First-principles data

- K₂Li₂ZrTe₄ (potassium lithium zirconium telluride) (C222, orthorhombic): r²SCAN+D3(BJ)-ATM V/N 33.7 Å³ per atom
- Ho5Re2O12 (C2/m): r²SCAN V/N 12.9 Å³ per atom; vs lab value: volume 13.07 Å³/atom (diffraction)
- rhombohedral NiS: r²SCAN V/N 13.9 Å³ per atom; vs lab value: volume 13.96 Å³/atom (diffraction)
- Be₂CdZn₃Te₆ (beryllium cadmium zinc telluride) (P3m1, trigonal): HSE06 V/N 27.7 Å³ per atom
- C15 NbCr2 (Fd-3m), at 1.5 GPa: r²SCAN V/N 13.6 Å³ per atom; vs lab value: NbCr2 (Fd-3m) at ambient pressure: volume 14.13 Å³/atom (diffraction)
- BaZn2O3 (Cmc21): r²SCAN V/N 14.9 Å³ per atom
- Zn3CdBi (P21/m): PBEsol V/N 19.2 Å³ per atom
- Pd5NiGe4 (Pm), +1.5% uniaxial strain along [100]: HSE12s V/N 15.3 Å³ per atom